The atomic electron affinity is 0.49 eV for rubidium and 0.052 eV for strontium.